{"formula": "AgInW2O8", "sg": "P2/c", "xc": "HSE06", "calculated band gap [eV]": 3.84, "observed": "AgInW2O8 (P2/c): band gap 3.12 eV (nanostructure, UV-vis diffuse reflectance)"}
{"formula": "57Ta₂O₅·43Al₂O₃ glass", "xc": "r²SCAN+rVV10", "remark": "a learned potential made the glass", "Cahill-Pohl minimum thermal conductivity at 300 K [W/(m K)]": 0.90, "Cahill-Pohl minimum thermal conductivity at high temperature [W/(m K)]": 0.99, "longitudinal speed of sound [km/s]": 4.65, "transverse speed of sound [km/s]": 2.56}
{"formula": "Ni5FeO4(BO3)2", "sg": "Pmc21", "xc": "r²SCAN+U shifted to the HSE06 gap", "calculated onset above band gap [eV]": 0.21, "onset of direct absorption at 10 per μm [eV]": 1.68, "direct absorption at 589 nm [per μm]": 24, "efficiency of an ideal solar cell 0.5 μm thick by direct absorption [%]": 25.9}
{"formula": "BiTi₃Te", "sg": "P2₁/m, #11", "xc": "r2SCAN", "resistivity times mean free path along worst axis [×10⁻¹⁶ Ω m²]": 71.6}